DFT results

DFT-r2SCAN predicts that NbWIr6 (P-3m1) (2 + 2 superlattice) has a calculated density of 20.20 g/cc, an average nearest-neighbor distance of 2.709 Å, an a of 5.539 Å, a lattice constant c of 8.848 Å, a mean bond length at the W site for 12-fold coordination of 2.747 Å and a mean bond length at the Nb site for 12-fold coordination of 2.761 Å.
DFT-r2SCAN predicts that InPdRhBa₆ (P312, #149) has an optical absorption per unit volume of a small spherical particle in water between 400 and 700 nm of 32 μm²/μm³ and an optical absorption per unit volume of a small spherical particle in water between 700 and 1350 nm of 9.6 μm²/μm³.
r2SCAN+rVV10 predicts that Cr2TaS6 (C2/m) has an elastic constant C46 of 15.5 GPa.
optB88-vdW gives PtSr₂H₄ (I4/mmm, #139) (+2% (001) biaxial strain) a mean atomic volume of 15.2 A^3/atom.
a dielectric-dependent hybrid+SOC gives a CaTiO₃/SrₓPb₁₋ₓTiO₃ (x = 0.5) heterostructure on a (001) Sr₀.₅Pb₀.₅TiO₃ substrate a band offset VBM(CaTiO₃) − VBM(Sr₀.₅Pb₀.₅TiO₃) of -1.030 eV, a theoretical band gap of CaTiO₃ of 3.813 eV and a theoretical band gap of Sr₀.₅Pb₀.₅TiO₃ of 2.560 eV.
DFT-r2SCAN gives AlZn₂Au₇ (P3m1, #156) an Au 5d partial density of states at the Fermi level per eV per Au atom of 0.088, a Zn 3d partial density of states at the Fermi level per eV per Zn atom of 0.007 and an Al 3p partial density of states at the Fermi level per eV per Al atom of 0.44.
LDA (VWN) predicts that SnPu (Fm-3m, #225) (remark: not the ground state) has a theoretical band gap of 0.00 eV.
HSE06+SOC predicts that free carriers (electrons) in zincblende cadmium oxide has a max. power factor/τ (T = 300 K) of 1.5 ×10¹⁰ W/(m K² s), a max. power factor/τ (T = 600 K) of 4.3 ×10¹⁰ W/(m K² s) and a max. power factor/τ (T = 900 K) of 7.8 ×10¹⁰ W/(m K² s).
TASK gives C10H24N2NiO6 (C2) (at 3 GPa) a highest spin moment of any atom of 1.681 μ_B.
DFT-r2SCAN gives LiPd (P-6m2) a calculated density of 6.86 g/cc, an energy of cohesion of 3.25 eV per atom and a total density of states (TDOS) at EF of 0.27 per eV per atom.
DFT-r2SCAN predicts that NiY₂As (Amm2, #38) has a mean Bader basin volume V_Bader of Y of 16.4 Å3, a mean Bader basin volume V_Bader of Ni of 24.5 Å3 and a mean Bader basin volume V_Bader of As of 28.0 Å3.
DFT-r2SCAN gives ZnCu₂Rb₃F₉ (P-3m1, #164) an on-site magnetic moment m_Cu of 0.76 μ_B.
DFT-HSE06 predicts that In₂SeBr₂Cl₂ (Fmmm, #69) has an average Br nearest-neighbor distance of 2.596 Å.
DFT-r2SCAN gives the (001) face of CoV₁₁ (Immm, #71) (12.3-Å-thick slab) a γ_surf of 2.91 J/m2.
DFT-r2SCAN predicts that Ba4SrCa8 (R-3m) has an EFG tensor eigenvalue Vzz for Sr of -0.67 ×10²¹ V/m², an EFG asymmetry parameter η at the Sr site of 0.00, a size of the Sr NMR quadrupolar coupling CQ of 4.93 MHz and a highest-frequency Sr NQR line of 0.821 MHz.
MACE-MPA-0 (machine-learned potential) predicts that Rb2LiCrI6 (P-3m1) has a mean atomic volume of 40.3 A^3/atom.
r2SCAN+U predicts that GaCrWO6 (P42nm) has an energy offset ΔE to the next same-spin valence band of 0.00 eV.
DFT-HSE06 gives B₉C₂N₉ (R3m, #160) a theoretical Eg^dir of 7.04 eV, a calculated density of 3.54 g/cc and an E_hull (compound itself excluded from the hull) of 88 meV per atom.
r2SCAN+rVV10 predicts that In₂SrAs₂ (P6₃/mmc, #194) (at 300 kelvin) has a median phonon MFP for thermal transport of 37 nm, a median group velocity vg of the heat carriers of 2.0 km s⁻¹ and a median relaxation time of heat-carrying phonons of 21 ps.
DFT-r2SCAN predicts that Al₃Fe₃Mn₂ (Immm, #71) (remark: without LO-TO splitting) has a highest optical phonon frequency at Γ of 393 cm^-1.
r2SCAN+rVV10 gives hexagonal AuSn(10-11)/fcc Cu(110), coincidence cell 4 a work of interfacial separation of 2.34 J/m2, a shortest film–substrate distance of 2.51 Å and a work function of AuSn minus that of Cu of 0.0969 eV.
r2SCAN+rVV10 gives Ba₄Te₂SeS (P2/m, #10) a hole effective mass along b of 0.68 m_e, a valence-band hole effective mass at an angle of 8° to a of 0.77 m_e and a hole mass 8° off the ab-plane normal of 1.1 m_e.
DFT-r2SCAN gives TiCu₄Te₄ (I-42m, #121) a √⟨u²⟩ per Cartesian component for Cu at 0 K of 0.050 Å, a √⟨u²⟩ per Cartesian component for Ti at 0 K of 0.042 Å and a √⟨u²⟩ per Cartesian component for Te at 0 K of 0.038 Å.
DFT-r2SCAN predicts that CuCo4GaSe8 (F-43m) has a K/μ of 1.91, a P-wave velocity VP of 5.03 km s⁻¹, a transverse elastic wave velocity vt of 2.79 km s⁻¹, a Debye sound velocity vD of 3.11 km s⁻¹, a θD of 352 K and a κL,min of 0.85 W/mK.
DFT-r2SCAN gives the (10-11) face of Na₃BSe₃ (P6₃/m, #176) a γ_surf of 0.25 J/m2.
DFT-r2SCAN gives CuPt₄Co₃ (P4/mmm, #123) a ΔEf of -0.15 eV per atom.
DFT-r2SCAN predicts that AgSrSi₂ (Cmcm, #63) has a Sr 4d partial density of states at the Fermi level per eV per Sr atom of 0.25, an Ag 4d partial density of states at the Fermi level per eV per Ag atom of 0.060 and a Si 3p partial density of states at the Fermi level per eV per Si atom of 0.26.
DFT-HSE06 gives C₇H₇FN₂S (P2₁/c, #14) a theoretical band gap of 4.47 eV.
DFT-r2SCAN predicts that Bi₂OS₂ (Cmc2₁, #36) has a wavenumber of the most intense infrared band of 97 cm^-1, a highest infrared intensity among the vibrational modes of 1862 km/mol, a summed IR intensity ΣI_IR of 5665 km/mol and a highest LO frequency of the IR-active modes of 490 cm^-1.
DFT-PBEsol predicts that SnV₂O₆ (C2/c, #15) has a theoretical lowest direct bandgap of 0.364 eV.
DFT-r2SCAN predicts that the (001) surface of wolframite-type ScTaO4 (P2/c) (ending in O over O and ScTa) has an O surface-atom displacement along the outward normal, referenced to the slab center of -0.12 Å.
r2SCAN+rVV10 with independent particles and HSE06's gap, where absorption reaches 1 per μm predicts that alpha-Cs3Sb2Cl9 (P321) (on the r2SCAN+rVV10 structure) (remark: by direct transitions alone, 0.14 eV above the indirect gap) has a theoretical Eg (optical) of 3.03 eV. Experimentally, Cs3Sb2Cl9 (P321) has an optical gap of 2.86 eV (single crystal, 295 K, UV-vis absorption edge).